HSE06@PBE run on ordered Cd₀.₅Zn₀.₅S (R3m, #160) finished: calculated direct gap E_g,dir = 2.381 eV
the Bethe-Salpeter equation (on r2SCAN's bands) run on CsPdBr₃ (C2/m, #12) finished: S_1 exciton binding energy (BSE) = 1.386 eV, energy offset ΔE of the lowest optically bright exciton from the lowest singlet state = 875 meV, total oscillator strength of the lowest bright exciton = 0.20 per nm³, lowest bright exciton oscillator strength for optimally polarised light = 0.6 per nm³, energy of the lowest singlet exciton relative to the lowest triplet = 511.9 meV
DFT-r2SCAN run on ZrTaNi2Be2 (P-62m) finished: magnetic moment per atom = 0.0 Bohr magnetons per atom
DFT-PBEsol run on Sr₂Pd₂Pt₂P₃ (I-4m2, #119) finished: isochoric thermal pressure coefficient γ_V at 300 K calculated with PBEsol = 3.52 MPa/K
DFT-r2SCAN run on Sr2LuIn3O8 (Pmn21) finished: electron effective mass = 0.33 m₀
phonons alone in r2SCAN, at 300 K run on Ca₂CdIn (Fm-3m, #225) finished: mean free path of conduction electrons at 300 K with the r2SCAN meta-GGA = 8.2 nm
EAM (force field) run on MoCoAgCu (F-43m, #216) finished: atomic volume = 14 Å^3/atom
PET-OMAD-S (machine-learned potential) run on wurtzite InSb (P6₃mc, #186), started as Cmc21 finished: lowest ω_opt(Γ) (< 0 if imaginary) = 33.81 1/cm
DFT-HSE06 run on ZnSnS2 (P3m1) finished: calculated E_g^dir = 1.76 eV, calculated band gap in the presence of spin-orbit coupling = 1.40 eV
r2SCAN+U run on Ag₂V₂F₁₅ (P-1, #2) finished: atomic volume = 16 Å^3/atom
DFT-r2SCAN run on LaBi₂O₄I (P4/mmm, #123) finished: density = 7.89 g/cm³, signed distance to the hull of all other phases (positive above) = -64 meV atom⁻¹, atomization energy per atom = 4.69 eV/atom
PBEsol+DMFT at 600 K run on LaFeO₃ perovskite (Pnma, #62), double counting: following, kelvin: 600 finished: magnetic-ion character at the poorer band edge in DMFT, set to 0 if gapless or if a wide band determines the gap = 40 %
DFT-r2SCAN run on NaNCO (R3m, #160), +2% biaxial strain in the (0001) plane finished: electron effective mass = 0.64 m₀
r2SCAN+SOC run on TiIrO₄ (Cmmm, #65), In incorporated on the Ir sublattice (InIr), 1 in 4 finished: density of electronic states g(E) within roughly 0.4 eV on either side of the Fermi level = 0.297 states/eV per atom
DFT-PBEsol run on OsO₂ (P4₂/mnm, #136), +3% biaxial strain in the (001) plane (remark: without LO-TO splitting) finished: highest phonon wavenumber at q = 0 (without LO–TO splitting) = 635 1/cm; vs experimental value: unstrained OsO2 (P42/mnm): highest zone-centre phonon 725 cm⁻¹ (single crystal, 295 K, Raman)
MACE-MPA-0 (machine-learned potential) run on Ru₃Cu (P-6m2, #187) finished: bulk modulus = 255 GPa
r2SCAN+rVV10 run on Rb₃Ta₂NCl₁₀ (I4/mmm, #139) finished: calculated E_g^dir = 3.02 eV
PET-OMat-S (machine-learned potential) run on ordered Ta₀.₂₅Nb₀.₇₅ (P4/mmm, #123) finished: E_form = 0.0 eV/atom
DFT-HSE06 run on BaCaBiScO₆ (F-43m, #216) finished: calculated E_gap = 3.8 eV
HSE (25% exact exchange, 33% in cubic BN) defect energies in mass action run on BP:Be ([Be] = 10^17.3 cm⁻³, growth temperature 850 °C, anion share 0.6) finished: log10 of the hole concentration in cm⁻³ = 17.19, supersaturation of the dopant = -0.206 eV
DFT-r2SCAN run on YMg₂Ni (Cmcm, #63) finished: ⟨σ_abs⟩/V over the 700–1350 nm band for a small sphere in H₂O = 5.5 μm² per μm³, ⟨σ_abs⟩/V over the 400–700 nm band for a small sphere in H₂O = 18.5 μm² per μm³
DFT-r2SCAN run on Ta₂Nb (I4/mmm, #139) finished: energy width ΔE of the transparent range above the lowest plasmon resonance = 0.00 eV, hyperbolic window width ΔE = 0.00 eV, chroma = 7, CIE L* = 71, CIELAB a* = 5, CIE b* = -4
DFT-r2SCAN run on KCaH₃ (Pnma, #62) finished: atomic volume = 18 Å^3/atom
r2SCANh run on CaMn₄O₈ (C2/m, #12) finished: density = 3.87 g/cm³